[PET-OMAD-S (machine-learned potential)] trigonal GaAl2PSb2 in P3m1: bulk elastic modulus = 58 GPa
[SevenNet-l3i5 (machine-learned potential)] hexagonal TiZnGa in P-6m2: bulk elastic modulus = 119 GPa
[PBEsol] orthorhombic HfSi2 in Fddd: bulk elastic modulus = 147 GPa
[r2SCAN] trigonal CoPdPt in P-3m1: bulk elastic modulus = 210 GPa
[r2SCAN] hexagonal MnGe in P6_3/mmc: bulk elastic modulus = 94 GPa; vs experiment: MnGe (cubic B20, P213): bulk modulus = 106 GPa (powder, neutron diffraction under pressure)
[PET-OMat-S (machine-learned potential)] orthorhombic CoPd5 in Cmmm: bulk elastic modulus = 155 GPa
[r2SCAN] Dy2Al3Si2 in C2/m: bulk elastic modulus = 94 GPa
[revPBE+D3] orthorhombic ZnSO4·7H2O in P2_12_12_1: bulk elastic modulus = 27 GPa
[r2SCAN] IrTe2 in C2/m: bulk elastic modulus = 96 GPa; vs experiment: IrTe2 (P-3m1): bulk modulus = 126 GPa
[r2SCAN] Sr3MoN4 in C2/c: bulk elastic modulus = 74 GPa
[r2SCAN] monoclinic Sc3ZrO in Cm: bulk elastic modulus = 90 GPa
[r2SCAN+U] hexagonal Zn2Co3O8 in P6_3mc: bulk elastic modulus = 179 GPa
[r2SCAN+rVV10] monoclinic La6AuTe5 in C2/m: bulk elastic modulus = 58 GPa
[r2SCAN] tetragonal Ta4GaGe in P4/mcc: bulk elastic modulus = 210 GPa
[r2SCAN+rVV10] C8H7CoN3O2S2 in P-1: bulk elastic modulus = 15 GPa
[r2SCAN] WPd3Cu2 in P4/mmm: bulk elastic modulus = 200 GPa